r2SCAN predicts that NiPdZn2As2 in P-4m2, no. 115 (+0.75% uniaxial strain along [100]) has a V/N of 16.1 Å³/atom.
HSE06 gives ErSiO in R-3m, no. 166 a V/N of 16.7 Å³/atom.
MS0 predicts that MnNiAl2 in P4/mmm, no. 123 has a V/N of 12.3 Å³/atom.
r2SCAN+rVV10 gives FrLuPo2 in R-3m, no. 166 a V/N of 40.9 Å³/atom.
vdW-DF predicts that Ba2IrPtO6 in Fm-3m has a V/N of 14.5 Å³/atom.
r2SCAN gives HfFe in Cmcm, no. 63 a V/N of 16.8 Å³/atom.
r2SCAN+rVV10 predicts that Ba2ZnBi2 in Cmc21, no. 36 has a V/N of 37.7 Å³/atom. Experiment gives Ba2ZnBi2 (Ibam) a volume of 36.96 Å³/atom (200 K, diffraction).
PBEsol gives rambergite (manganese sulfide) (at 1.5 GPa) (remark: not the ground state) a V/N of 20.6 Å³/atom. In the lab, MnS (F-43m) at ambient pressure shows a volume of 21.95 Å³/atom (diffraction).
r2SCAN+rVV10 predicts that Sr8ON4 in F-43m, no. 216 has a V/N of 24.9 Å³/atom.
PET-OMAD-S (machine-learned potential) gives Au3Si in I4/mcm, no. 140 a V/N of 16.5 Å³/atom.
r2SCAN gives La2Pd4GaGe3 in P-4m2, no. 115 a V/N of 19.4 Å³/atom.
HSE03 gives La3ScPt4 in P4/mmm, no. 123 a V/N of 22.7 Å³/atom.
PET-OMAD-S (machine-learned potential) predicts that ordered Sr0.5Ca0.5S2 in P4/nbm, no. 125 has a V/N of 21.5 Å³/atom.
SevenNet-l3i5 (machine-learned potential) gives CsCl-type plutonium monoselenide a V/N of 23.9 Å³/atom. Measurements on PuSe (Fm-3m) find a volume of 24.05 Å³/atom (diffraction).
r2SCAN+rVV10 predicts that arsenic triselenide in R-3, no. 148 has a V/N of 27.4 Å³/atom. When As2Se3 (P21/c) is measured, the volume is 25.62 Å³/atom (diffraction).
r2SCAN+rVV10 predicts that La2OBr3 in C2/m, no. 12 has a V/N of 28.1 Å³/atom.